## HfZrSe2Te2 (space group P2/m, No. 10)
PBE+D3(BJ) results
remark: without LO-TO splitting
highest optical phonon frequency at Γ: 223 cm^-1

## NaNbS2 (space group P63/mmc, No. 194), -0.5% uniaxial strain along [0001]
DFT (PBEsol) results
lowest optical-branch frequency at the BZ center (negative for an imaginary mode): 53.87 cm^-1
lattice thermal conductivity at 300 K, averaged over x, y and z: 14.18 W m-1 K-1
lattice thermal conductivity perpendicular to the c axis at 300 K: 18.93 W m-1 K-1
c-axis lattice thermal conductivity at 300 K: 4.676 W m-1 K-1
orientation-averaged phonon thermal conductivity at 300 K for isotopically pure material: 14.25 W m-1 K-1

## CrNi2H2 (space group P-3m1, No. 164), no spin
DFT (r2SCAN) results
density ρ: 7.85 g/cc
cohesive energy per atom: 3.39 eV/atom
electronic DOS g(EF): 0.748 per eV per atom

## ScInGaN3 (space group P3m1, No. 156)
PBEsol on HSE06 bands + spin-orbit coupling results
300 K electron mobility averaged over x, y and z: 273.5 cm² V⁻¹ s⁻¹
basal-plane component of the electron mobility tensor at 300 K: 263.3 cm² V⁻¹ s⁻¹
electron mobility (∥ c, 300 K): 294.1 cm² V⁻¹ s⁻¹
directionally averaged hole mobility at 300 K: 82.17 cm² V⁻¹ s⁻¹
300 K ab-plane hole mobility μh: 70.67 cm² V⁻¹ s⁻¹
out-of-plane (c-axis) hole mobility at 300 K: 105.2 cm² V⁻¹ s⁻¹

## KCrF3 (space group I4/mcm, No. 140)
r2SCAN+rVV10 results
net magnetic moment μ: 0.0 μ_B/atom

## K2CuSb (space group Cmcm), -2% biaxial strain in the (001) plane
DFT (PBE) results
computed VBM–CBM gap: 1.1 eV

## KTiF4 (space group P21/m, No. 11)
r2SCAN+U results
density ρ: 2.91 g/cc
energy relative to the most stable decomposition products: -20 meV atom⁻¹

## HfZrTi2N4 (space group Cmmm, No. 65)
PET-OMat-S (machine-learned potential) results
bulk modulus B0: 261 GPa

## Na2TlInBr4 (space group Amm2, No. 38)
r2SCAN+rVV10 results
Fröhlich αe: 3.05
electron Fröhlich polaron binding energy E_pol: 53.8 meV
binding energy of the large hole polaron: 58.9 meV
mean longitudinal optical phonon energy ħω_LO: 17 meV
static relative permittivity εs entering the polaron model: 17.3

## Sr3Co2WO9 (space group P1, No. 1)
r2SCAN+U results
density ρ: 6.66 g/cc

## PbMn2O6 (space group P-31m)
r2SCAN+rVV10 results
largest local moment: 2.40 μB
μ0M: 0.00 T
ferromagnetic stabilization energy relative to the lowest competing magnetic order: -14.5 meV per magnetic atom

## Cs2PtP2 (space group Cmcm, No. 63)
r2SCAN+rVV10 results
lowest optical phonon frequency ω_opt(Γ): 42 cm^-1
max. Gamma-point phonon frequency (incl. LO/TO splitting): 507 cm^-1

## AlNi (space group R-3m)
PET-OMAD-S (machine-learned potential) results
G_VRH: 60.81 GPa
isotropic Young's modulus in the Voigt–Reuss–Hill (VRH) scheme: 158.9 GPa
elastic modulus C11: 218.2 GPa
elastic modulus C12: 95.49 GPa
elastic modulus C13: 70.97 GPa
elastic modulus C33: 335.0 GPa
lab value: AlNi (B2, Pm-3m): shear modulus 71.5 GPa (298 K); AlNi (Pm-3m): Young's modulus 188 GPa

## AlB2-type ScB2 (space group P6/mmm, No. 191), -0.8% biaxial strain in the (10-10) plane
DFT (PBEsol) results
volume: 10 Å^3/atom
lab value: unstrained ScB2 (P6/mmm): volume 10.08 Å³/atom (diffraction)

## Pb2GaNbO6 (space group Amm2), start: r²SCAN
G₀W₀@r2SCAN results
minimum direct G0W0 band gap (r2SCAN starting point): 3.70 eV
offset of the smallest direct gap above the band gap in G0W0 starting from r2SCAN: 0.00 eV

## BaPuF6 (space group C2)
DFT (r2SCAN) results
density ρ: 7.04 g/cc
cohesive energy per atom: 5.36 eV/atom

## Ta4NiSi (space group P4/mcc, No. 124), wavelength: 633, thickness: 10
DFT (r2SCAN) results
chroma C*: 1
total solar absorptance of a smooth, flat surface: 42 %
VLT of a 10 nm film: 18 %
spectral width of the hyperbolic region: 0.00 eV

## Be (space group P63/mmc, No. 194), at 4.5 GPa
PET-OMAD-S (machine-learned potential) results
volume: 8 Å^3/atom
lab value: Be (P63/mmc) at ambient pressure: volume 8.11 Å³/atom (diffraction)

## BaCN2 (space group P63/mmc)
DFT (PBEsol) results
density ρ: 3.70 g/cc
lab value: BaCN2 (orthorhombic, Pn21a or Pnma): density 3.11 g/cm³ (single crystal, X-ray density, X-ray diffraction)

## Cs2BaTe2 (space group C2/c)
DFT (r2SCAN) results
formation energy per atom: -1.5 eV/atom

## stannite Cu2CdSnS4, substitutional P on the S site (PS), 1 in 16
DFT (PBE) results
substitution energy: 1.1 eV

## TaSbO5 (space group Amm2), -2.4% uniaxial strain along [010]
SevenNet-l3i5 (machine-learned potential) results
total energy per atom referenced to zero strain: 5.851 meV atom⁻¹
uniaxial stress (tension positive): -5.476 GPa

## SrIBr (space group Pnma, No. 62)
r2SCAN+rVV10 results
net magnetic moment μ: 0.0 μ_B/atom

## B1 LiCl
DFT (PBEsol) results
isotropic Poisson ratio (VRH): 0.223
longitudinal wave speed cL in a polycrystal: 5.568 km s⁻¹
polycrystalline transverse sound velocity: 3.323 km s⁻¹
θD^el: 432.8 K
lab value: Poisson's ratio 0.248 (rock salt, 295 K, Hill average of measured single-crystal constants, ultrasonic pulse), longitudinal speed of sound 5.256 km/s (rock salt, 295 K, Hill average of single-crystal constants, ultrasonic pulse), transverse speed of sound 3.058 km/s (298 K), Debye temperature 420 K (from measurements near half the Debye temperature)

## Th2CF2 (space group R-3m, No. 166)
r2SCAN+rVV10 results
volume: 17 Å^3/atom

## Fe4ZrN5 (space group I-4m2, No. 119)
DFT (r2SCAN) results
largest local moment: 3.21 μB
μ0M: 0.00 T
Fermi-level spin polarization magnitude: 0.0 %

## Ti2AlC MAX phase (space group P63/mmc), -1% biaxial strain in the (0001) plane
CHGNet 0.3.0 (machine-learned potential) results
total energy per atom referenced to zero strain: 2.052 meV atom⁻¹
avg. in-plane stress (+ = tension): -2.354 GPa

## WSi (space group P-6m2)
DFT (r2SCAN) results
intrinsic resistivity at 300 K: 14 μΩ cm

## Ti2Fe2Co2InSn (space group R-3m)
DFT (r2SCAN) results
formation energy per atom: -0.2 eV/atom

## BaMg2Bi2 (space group P-3m1)
GLLB-SC results
computed lowest direct bandgap: 1.565 eV

## InAl2PAs2 (space group P3m1, No. 156), -0.75% uniaxial strain along [1-100]
PET-OMat-S (machine-learned potential) results
total energy per atom referenced to zero strain: 0.368 meV atom⁻¹
uniaxial stress (tension positive): -0.663 GPa

## PbReO4Cl (space group Pmn21, No. 31)
hybrid DFT (HSE06) results
computed Eg^dir: 4.48 eV